When tetragonal Ac₂NiCoO₆ [P4/mmm] is calculated with r2SCAN+U, the largest site-resolved magnetic moment is 1.88 μ_B, the volume magnetization μ_0M is 0.29 T, the magnitude of the spin polarisation P at the Fermi energy is 100 % and the energy advantage of parallel spin alignment over the best alternative arrangement is 41 meV per magnetic atom.
We ran DFT (PBEsol) on monoclinic PtCuAl₂ [P2/m] and found that its atomic volume is 13.9 Å³ per atom.
When 3C-silicon carbide [F4̄3m] ([001] axis strained uniaxially by -1%) is calculated with DFT (PBE) (remark: doubtful: the result may have an error that comes from the set-up or the analysis), the electron effective mass m* is 0.30 m_e. When unstrained SiC (cubic, F-43m) is measured, the electron mass is 0.345 m_e (average mass at X valley).
When orthorhombic La₄N₂S₃ [Pnnm] is calculated with HSE06 hybrid DFT, the calculated direct band gap is 2.54 eV.
We ran anisotropic Eliashberg theory in PBEsol on RhGaGe [F-43m] and found that its T_c (aniso. Eliashberg) is 10.3 K.
We ran rigid-ion Morse (force field) on Ruddlesden-Popper barium orthostannate (1.5 GPa) and found that its atomic volume is 16.1 Å³ per atom. When Ba2SnO4 (I4/mmm) at ambient pressure is measured, the volume is 16.17 Å³/atom (diffraction).
When LuNbO4 [P2/c] is calculated with r2SCAN meta-GGA, the ρ_calc is 7.80 g cm⁻³, the decomposition energy (negative if stable) is 5 meV/atom and the cohesion energy is 7.11 eV atom⁻¹.
We ran r2SCAN+rVV10 on a two-dimensional structure of carbon (2L, parallel orientation, C eclipsing C) and found that its bilayer binding energy is 0.257 J m⁻².
When InAl3P4 [P-4m2] is calculated with HSE06 hybrid DFT, the calculated lowest direct band-gap energy E_dir is 2.279 eV.
We ran DFT (PBEsol) on antifluorite Rb2S [Fm-3m] (+0.8% biaxial strain in the (001) plane) and found that its ρ_calc is 2.988 g cm⁻³, its mean nearest-neighbor separation is 3.322 angstrom, its minimum first-shell coordination distance d_min of S is 3.322 angstrom, its longest S bond length in the first coordination shell is 3.322 angstrom and its strain perpendicular to the (001) plane is -0.564 %. As measured, unstrained Rb2S (C1, Fm-3m) has a density of 2.912 g/cm³.
When trigonal Zr₂O [P312] is calculated with r2SCAN meta-GGA, the net magnetization is 0.00 μ_B/atom.
When orthorhombic MgHgIn [Pnma] is calculated with r2SCAN meta-GGA, the atomic volume is 23.1 Å³ per atom.
We ran DFT (PBE) on iridium (under uniaxial strain of +3.6% in the [001] direction, other dimensions fixed) and found that its calculated energy band gap is 0.00 eV. In experiments on unstrained Ir (fcc, Fm-3m), the band gap is 0 eV (a metal, no gap).
When CsB2F7 [P-1] is calculated with DFT (PBEsol), the net magnetization is 0.00 μ_B/atom.
We ran r2SCAN meta-GGA on YbNi4Si [Cmmm] and found that its largest site-resolved magnetic moment is 0.45 μ_B, its volume magnetization μ_0M is 0.00 T, its magnitude of the spin polarisation P at the Fermi energy is 0.0 % and its energy advantage of parallel spin alignment over the best alternative arrangement is -8 meV per magnetic atom.
When trigonal BPH₂ [P3m1] is calculated with r2SCAN+rVV10, the ΔE_f is -0.26 eV atom⁻¹.
We ran r2SCAN+U on orthorhombic Ca₂MnAlO₅ [Ima2] and found that its ρ_calc is 3.73 g cm⁻³, its decomposition energy (negative if stable) is 2 meV/atom and its density of states at the Fermi level is 0.06 per eV per atom.
We ran DFT (PBE) on ZrFe4Co6Au [P4/mmm] and found that its ΔE_f is -0.11 eV atom⁻¹.
When trigonal AlGe₂Se [P3̄m1] is calculated with HSE06 hybrid DFT, the calculated direct band gap is 1.10 eV.
When tetragonal CsBrF₂ [P4/mmm] is calculated with r2SCAN meta-GGA, the atomic volume is 26.6 Å³ per atom.
When ZrPtGe [F-43m] is calculated with DFT (PBE), the minimum optical phonon frequency ω_min at the Γ point (imaginary modes negative) is 171.1 cm⁻¹.
When cubic K₃NbS₄ [I4̄3m] is calculated with r2SCAN meta-GGA, the calculated E_P at the smallest direct gap is 1.37 eV.
When antiperovskite Ti₃InC is calculated with r2SCAN meta-GGA, the room-temperature resistivity is 43.9 μΩ-cm.
When CaSb2S4 [R-3m] is calculated with r2SCAN meta-GGA, the electron effective mass m* is 0.34 m_e.
When orthorhombic Pb₂S₃ [Pnma] is calculated with r2SCAN+rVV10, the atomic volume is 24.4 Å³ per atom.
When trigonal Ba₃SrTa₂O₉ [P3̄m1] is calculated with r2SCAN meta-GGA, the ρ_calc is 7.16 g cm⁻³, the decomposition energy (negative if stable) is -29 meV/atom and the cohesion energy is 6.57 eV atom⁻¹.
When TiHfCAs [P4/mmm] is calculated with r2SCAN meta-GGA, the atomic volume is 15.4 Å³ per atom.
We ran r2SCAN meta-GGA on tetragonal Ge₃C [P4̄m2] and found that its atomic volume is 17.0 Å³ per atom.
When NiGeSe3 [R-3] is calculated with r2SCAN+rVV10, the ΔE_f is -0.26 eV atom⁻¹.
We ran DFT-LDA on vacancy-ordered double perovskite cesium tellurium chloride [Fm3̄m] and found that its atomic volume is 27.3 Å³ per atom. Measurements on Cs2TeCl6 (Fm-3m) find a volume of 31.69 Å³/atom (diffraction).
When delafossite AuAlO₂ [R3̄m] is calculated with r2SCAN meta-GGA, the DOS effective mass of electrons m_de is 0.73 m_e, the electron effective mass in the lightest direction is 0.29 m_e, the electron effective mass in the heaviest direction is 1.23 m_e, the vertical energy gap from the conduction band edge to the next band up is 4.37 eV, the hole density-of-states effective mass is 2.77 m_e and the hole effective mass in the lightest direction is 0.42 m_e.
When a substitutional lithium impurity at the magnesium site in orthorhombic Mg₁₅Os₆Sb₂H₃₆ [Imm2] is calculated with the study of a defect (r2SCAN, against HSE06's band edges, with one trapped carrier's self-interaction removed), the defect formation energy E_f (E_F at midgap, most favorable chemical potentials) is 0.63 eV.